* ordered ZnS0.25Se0.5Te0.25 (P-4m2): DFT-PBEsol incompressibility 64 GPa
* C5H4F2OS2 (C2/c): HSE06+D3(BJ) incompressibility 8 GPa
* Bi4CoS7 (C2/m): DFT (r2SCAN) incompressibility 39 GPa
* Ti2VO5 (C2/c): r²SCAN+U incompressibility 189 GPa
* Sr2NbN3 (Cmc2_1): DFT (r2SCAN) incompressibility 89 GPa
* Ag3PS4 (P-43m): vdW-DF-cx incompressibility 61 GPa
* Zr3Si2 (P4/mbm): DFT (r2SCAN) incompressibility 138 GPa
* NbPdBe7 (R-3m): r²SCAN+rVV10 incompressibility 157 GPa
* Zr8C3ON4 (R-3m): DFT (r2SCAN) incompressibility 243 GPa
* ordered Ba0.5Sr0.5CoGaSn2 (Amm2): DFT-PBEsol incompressibility 67 GPa
* CrTi3S6 (R-3): DFT (r2SCAN) incompressibility 65 GPa
* ScMgZnGa (F-43m): DFT (r2SCAN) incompressibility 72 GPa
* wurtzite GaAs (P6_3mc): DFT (r2SCAN) incompressibility 72 GPa; vs experiment: GaAs (F-43m): bulk modulus 75.5 GPa (300 K, adiabatic)
* α-HoSF: DFT (r2SCAN) incompressibility 120 GPa
* Mo2B (P-31m): PET-MAD-S 1.6 (machine-learned potential) incompressibility 251 GPa; vs experiment: Mo2B (I4/mcm): bulk modulus 310 GPa (powder, XRD in a diamond anvil cell to 40 GPa)
* Cd31Be8IrTe40 (P1): r²SCAN+rVV10 incompressibility 46 GPa
* LiEuPSe4 (Ama2): r²SCAN+rVV10 incompressibility 30 GPa
* Ba4O3F (Pm-3m): DFT (LDA) incompressibility 89 GPa
* Zn8FeGa3O9N3 (P1): DFT (r2SCAN) incompressibility 156 GPa
* Cr2GaB (P6_3/mmc): PET-OMat-S (machine-learned potential) incompressibility 156 GPa
* Ca2ScRuO6 (P2_1/c): DFT (r2SCAN) incompressibility 169 GPa
* FeTe (Cmme): r²SCAN+rVV10 incompressibility 24 GPa
* La2NiGaC (P4/mmm): DFT-PBEsol incompressibility 89 GPa
* ordered Sr0.5Ca0.5Al2O4 (Imm2): DFT (r2SCAN) incompressibility 97 GPa